Within DFT (PBEsol), Eu2STe (No. 123) is found to have a net magnetization of 3.5 μ_B/atom.
Rh2VAl (No. 225) was studied in DFT (PBE), where its mass per unit volume equals 8.49 g/cm3, its energy above the lowest-energy combination of other phases equals 95 meV/atom, its cohesive energy per atom equals 5.71 eV/atom and its DOS(E_F) equals 1.46 per eV per atom.
RbAg4Br5 (No. 82) was studied in r2SCAN+rVV10, where its mass per unit volume equals 5.01 g/cm3, its energy above the lowest-energy combination of other phases equals 76 meV/atom and its cohesive energy per atom equals 2.76 eV/atom.
Within DFT (r2SCAN), ScTcSi (No. 62) is found to have a net magnetization of 0.0 μ_B/atom.
Within DFT (r2SCAN), Y3PdAg2In3 (No. 189) is found to have an atomic volume of 23 A^3/atom.
Within r2SCAN+rVV10, CuBe3S4 (R3m) is found to have a mass per unit volume of 3.03 g/cm3, a cohesive energy per atom of 4.48 eV/atom and a DOS(E_F) of 0.227 per eV per atom.
L12 MgAg3 (No. 221) was studied in WC, where its atomic volume equals 17 A^3/atom. Experiment gives it a volume of 17.34 Å³/atom (diffraction).
Within hybrid DFT (HSE06), orthorhombic silicon diselenide (No. 72) is found to have a calculated E_gap of 2.4 eV. Experimentally, SiSe2 (phase not stated) has a band gap of 2.4 eV.
ThNiC (No. 131) was studied in DFT (r2SCAN), where its heat of formation equals -0.4 eV/atom.
Within rev-vdW-DF2, a 2D sheet of tungstenite (tungsten disulfide) (No. 194) (2 layers) is found to have a cleavage energy E_cl of 0.4 J/m^2.
Within PBEsol+DMFT at 600 K with a fixed double counting, TaFe3 (No. 115) (double counting: fixed, kelvin: 600) is found to have a magnetic-ion contribution to the states at the poorer edge of the DMFT gap (0 if there is no gap or a wide band sets it) of 0.0 %.
Within DFT (PBE), Heusler ScCu2Al is found to have a net magnetization of 0.0 μ_B/atom.